DFT results

formula, space group, experimental value, theory, result
MoSr3O6, "P-31c, No. 163", -, r2SCAN meta-GGA, theoretical least direct gap 3.00 eV
VNbO5, "P21/m, No. 11", -, r2SCAN+D4, theoretical least direct gap 2.37 eV
potassium fluoroborate (KBF4), "F-43m, No. 216", -, HSE06 hybrid DFT, theoretical least direct gap 9.30 eV
alpha-manganese(II) sulfide, -, -, r2SCAN meta-GGA, theoretical least direct gap 2.15 eV
NaMoSe2, P-1, -, HSEsol, theoretical least direct gap 1.24 eV; density 6.03 g/cm³; energy above competing phases 66 meV/atom
Cu3SrO4, "P4/mmm, No. 123", -, HSE06 hybrid DFT, theoretical least direct gap 3.05 eV
Nb3Ba2RbO10, "P1, No. 1", -, HSE06 hybrid DFT, theoretical least direct gap 4.07 eV; density 5.69 g/cm³; energy above competing phases 41 meV/atom
zinc gallate (ZnGa2O4), "Pbam, No. 55", -, HSE06 hybrid DFT, theoretical least direct gap 3.44 eV
HgCuKI4, "I-4, No. 82", -, r2SCAN+rVV10, theoretical least direct gap 1.07 eV
LaSeCl, "Pnma, No. 62", -, HSE06 hybrid DFT, theoretical least direct gap 2.09 eV
AcCa2HF6, "Imm2, No. 44", -, r2SCAN meta-GGA, theoretical least direct gap 5.33 eV
double perovskite YBa2SbO6, "Fm-3m, No. 225", -, HSE06 hybrid DFT, theoretical least direct gap 5.73 eV
NbS2Cl2, "C2/m, No. 12", "density = 3.45 g/cm³ (monoclinic, X-ray density)", HSE06+D3, theoretical least direct gap 2.40 eV; density 3.67 g/cm³; energy above competing phases -65 meV/atom
lutetium orthophosphate (LuPO4), "Cmcm, No. 63", LuPO4 (I41/amd): optical gap = 8.6 eV (host exciton creation energy), r2SCAN meta-GGA, theoretical least direct gap 7.14 eV
LiScS2, R-3m, -, r2SCAN meta-GGA, theoretical least direct gap 2.79 eV
vanadium antimonate (VSbO4), "C2/c, No. 15", -, HSE06 hybrid DFT, theoretical least direct gap 3.23 eV